Calculated properties

## Ti₃Ba₄O₁₀ [Fmm2, #42]
r2SCAN results
remark: without LO-TO splitting
highest optical phonon frequency at Γ: 652 cm^-1

## AgCa [Cmcm, #63]
r2SCAN results
remark: without LO-TO splitting
highest optical phonon frequency at Γ: 177 cm^-1

## Al₃Ag₂Sr [P6/mmm, #191]
PET-OMAD-S (machine-learned potential) results
remark: without LO-TO splitting
highest optical phonon frequency at Γ: 346 cm^-1

## arupite (Ni₃(PO₄)₂·8H₂O)
r²SCAN+U+rVV10 results
remark: without LO-TO splitting
highest optical phonon frequency at Γ: 3506 cm^-1

## Ba2CaO3 [C2/c]
r2SCAN results
remark: without LO-TO splitting
highest optical phonon frequency at Γ: 565 cm^-1

## CdI2-type VTe₂, (0001) biaxial strain, ε = -3%
HSE06+D3(BJ) results
remark: without LO-TO splitting
highest optical phonon frequency at Γ: 274 cm^-1

## β-AuSe, +1% axial strain in the [001] direction
HSE06+D3(BJ) results
remark: without LO-TO splitting
highest optical phonon frequency at Γ: 237 cm^-1

## CdTe [P6₄22, #181]
r²SCAN+rVV10 results
remark: without LO-TO splitting
highest optical phonon frequency at Γ: 167 cm^-1
experimental value: CdTe (F-43m): highest zone-centre phonon = 141 cm⁻¹ (Raman scattering)

## ScGeNbO6 [P42nm]
r2SCAN results
remark: without LO-TO splitting
highest optical phonon frequency at Γ: 829 cm^-1

## Mg₃HgSeTe₃ [P3m1, #156]
LDA results
remark: without LO-TO splitting
highest optical phonon frequency at Γ: 305 cm^-1

## TiIrCoCu [F-43m]
MACE-MPA-0 (machine-learned potential) results
remark: without LO-TO splitting
highest optical phonon frequency at Γ: 216 cm^-1

## CaSbS₂Br [C2/m, #12]
PET-MAD-S 1.6+D3(BJ) (machine-learned potential) results
remark: without LO-TO splitting
highest optical phonon frequency at Γ: 317 cm^-1

## Zn₂NiPd₃ [Cmmm, #65]
r2SCAN results
remark: doubtful; without LO-TO splitting
highest optical phonon frequency at Γ: 227 cm^-1

## CdZn₃O₂S₂ [C2, #5], (001) biaxial strain, ε = +2%
PBEsol results
remark: without LO-TO splitting
highest optical phonon frequency at Γ: 447 cm^-1

## Ba₄GeP [P4/mmm, #123], [110], [001] shear strain component = +3.6%
HISS results
remark: without LO-TO splitting
highest optical phonon frequency at Γ: 192 cm^-1

## CsGeTaS₅ [P1̄, #2]
r²SCAN+rVV10 results
remark: has imaginary modes; without LO-TO splitting
highest optical phonon frequency at Γ: 429 cm^-1